crystal & symmetry & case & measured & functional & remark & result \\
\hline
CuHgPaTe$_{3}$ & P2$_{1}$/m, #11 & - & - & r2SCAN+rVV10 & - & copper 3d occupation number per atom 9.8; mean energy of the filled copper 3d states measured from the valence band edge -2.54 eV; mercury 5d occupation number per atom 10; mean energy of the filled mercury 5d states measured from the valence band edge -5.51 eV; protactinium 6d occupation number per atom 3.0; protactinium 5f occupation number per atom 1.6 \\
NiCu$_{3}$ & P2/m, #10 & - & - & r²SCAN & - & Drude plasma frequency 6.31 eV; rms Fermi velocity ⟨v_F²⟩^(1/2) 6.02 ×10⁵ m/s; ρ$_{0}$ × λ 7.66 ×10⁻¹⁶ Ω m²; lowest free-carrier plasma energy 5.98 eV; ω$_{p}$,max 6.51 eV; ρ × λ (best axis) 6.55 ×10⁻¹⁶ Ω m² \\
BaVTe3 & Cmc21 & - & - & r2SCAN+rVV10 & - & mean Bader charge on barium atoms 1.46 e; mean Bader charge on vanadium atoms 1.15 e; mean Bader charge on tellurium atoms -0.87 e \\
β-NiUO$_{4}$ & - & - & - & r2SCAN+U shifted to the HSE06 gap & - & E$_{onset}$ (direct absorption, α = 1/μm) 3.50 eV; computed E$_{onset}$ − E$_{g}$ 0.23 eV; E$_{onset}$ (direct absorption, α = 10/μm) 3.91 eV; linear absorption coefficient (direct transitions, 589 nm) 0.00 per μm; ideal solar cell efficiency for a 0.5 μm thick absorber with direct absorption only 1.3 % \\
Ba$_{2}$N$_{2}$F & C2/c, #15 & (010) slab, 4.1 Å thick film & - & PBEsol & - & surface energy per unit area 0.6 J/m² \\
monoclinic Cr3Se4 & C2/m & - & - & r²SCAN & - & E$_{form}$ -0.8 eV atom⁻¹ \\
Pd$_{14}$PtSe & Amm2, #38 & - & - & r²SCAN & - & Pt magnetic moment 0.28 μ_B \\
AgLi$_2$RbBr$_4$ & I$\bar{4}$2m, tetragonal & - & - & r2SCAN+rVV10 shifted to the HSE06 gap & - & ordinary refractive index at 589 nm 1.80; refractive index along the c axis at 589 nm 1.78 \\
Au$_{2}$TaF$_{3}$ & Cm, #8 & - & - & r²SCAN & the magnetic order is undecided & max. atomic moment 0.16 μ_B; volume magnetization μ$_{0M}$ 0.02 T; abs((N_↑ − N_↓)/(N_↑ + N_↓)) at E$_{F}$ 19 % \\
CoWTeO6 & P21212 & - & - & r2SCAN+U+rVV10 & - & K$_{0}$ 76 GPa \\
Ba$_{2}$Pt$_{4}$SnGe$_{3}$ & P-4m2, #115 & - & - & r²SCAN & - & density 10.7 g/cm3 \\
CaSnTeO$_{6}$ & P312, #149 & CB electrons & - & r2SCAN with spin–orbit coupling & - & thermoelectric power (TEP) at 600 K with doping of 1e+18 per cubic centimetre -478 μV K⁻¹; thermoelectric power (TEP) at 600 K with doping of 1e+19 per cubic centimetre -283 μV K⁻¹; thermoelectric power (TEP) at 600 K with doping of 1e+20 per cubic centimetre -114 μV K⁻¹ \\
orthorhombic GdAlO$_{3}$(110)/orthorhombic Al$_{4}$CO$_{4}$(110) heterojunction & - & - & - & r2SCAN+rVV10 with HSE06 band edges & 4f levels left out & valence band offset (film relative to the substrate) -1.61 eV; conduction band offset (film relative to the substrate) 0.0213 eV \\
La$_{2}$Pd$_{3}$Si$_{5}$ & Ibam, #72 & (121) slab & - & r²SCAN & - & surface energy per unit area 1.3 J/m² \\
Sr$_{2}$Cu$_{3}$O$_{5}$ & Cmmm, #65 & - & - & r²SCAN & - & copper 3d occupation number per atom 9.3; mean energy of the filled copper 3d states measured from the valence band edge -2.86 eV; oxygen 2p occupation number per atom 5.2; mean energy of the filled oxygen 2p states measured from the valence band edge -3.20 eV \\
Mg4RhCu & I422 & - & - & r²SCAN & - & volume 18 Å^3/atom \\
cubic Rb$_{2}$S & - & - & volume 37.31 Å³/atom (diffraction) & RPBE & - & volume 43 Å^3/atom \\
CuAlF6 & P-3 & - & - & HSE06 & doubtful & maximum spin magnetic moment on a single atom 1.241 μ_B \\
V$_{6}$IrGa & Pm-3, #200 & - & - & r²SCAN & - & bandgap calculated with spin–orbit coupling (SOC) 0.00 eV \\
YAu$_{2}$Zn$_{2}$ & I4/mmm, #139 & - & - & r²SCAN & - & C11 112 GPa; C12 97.8 GPa; C13 92.3 GPa; C33 163 GPa; C44 36.8 GPa; C66 40.3 GPa \\
CuZnO(AsO$_{4}$) & Pnnm, #58 & - & - & r²SCAN & - & mean Bader atomic volume of copper 9.1 Å^3; mean Bader atomic volume of zinc 9.8 Å^3; mean Bader atomic volume of arsenic 7.7 Å^3; mean Bader atomic volume of oxygen 14.7 Å^3 \\
Ag$_{2}$HgI$_{4}$ & P-42m, #111 & - & - & r2SCAN and r2SCAN+rVV10 & - & ε$_{s}$ 9 \\
CoVO$_{4}$ & Cmcm, #63 & temperature: 300 K & - & r2SCAN+U & - & κ$_{L}$ ∥ a (within one 100 nm grain) 17 W m⁻¹ K⁻¹; intragranular κ$_{lat}$ along the b axis (grain size 100 nm) 17 W m⁻¹ K⁻¹; grain-interior phonon thermal conductivity parallel to c at 100 nm grain size 20 W m⁻¹ K⁻¹ \\
amorphous Zn74In26 oxide & - & - & - & r2SCAN+rVV10 & a learned potential made the glass & density 6.00 g/cm3 \\
CaIn$_{2}$F$_{8}$ & C2/m, #12 & - & - & r²SCAN & - & average electron effective mass 0.59 m_e \\
Ba2Rh2Cu & Immm & - & - & r²SCAN & - & volume 24 Å^3/atom \\
CuRuO$_{4}$ & I4$_{1}$/a, #88 & - & - & r2SCAN+rVV10 & - & density 5.65 g/cm3 \\
Y$_{4}$Co$_{3}$Ge$_{8}$ & Pmm2, #25 & - & - & r²SCAN & - & Drude plasma frequency 3.79 eV; rms Fermi velocity ⟨v_F²⟩^(1/2) 4.60 ×10⁵ m/s; ρ$_{0}$ × λ 16.6 ×10⁻¹⁶ Ω m²; lowest free-carrier plasma energy 1.50 eV; ω$_{p}$,max 4.79 eV; ρ × λ (best axis) 10.6 ×10⁻¹⁶ Ω m² \\
Cd$_{4}$GeS$_{6}$ & Cc, #9 & - & - & r²SCAN & - & C46 -0.6 GPa \\
Ti2RuNiAl2 & P-6m2 & - & - & LDA & - & DOS within ~0.2 eV of E$_{F}$ 0.781 states/eV per atom \\
LaRh$_{2}$O$_{5}$ & Pnma, #62 & - & - & r²SCAN & - & PDOS(E$_{F}$) of lanthanum 5d orbitals per eV per atom of La 0.038; PDOS(E$_{F}$) of lanthanum 4f orbitals per eV per atom of La 0.014; PDOS(E$_{F}$) of rhodium 4d orbitals per eV per atom of Rh 0.60; PDOS(E$_{F}$) of oxygen 2p orbitals per eV per atom of O 0.17 \\
NbRuPt$_{2}$ & P4/mmm, #123 & - & - & r²SCAN & - & density of states at the Fermi level 0.67 per eV per atom \\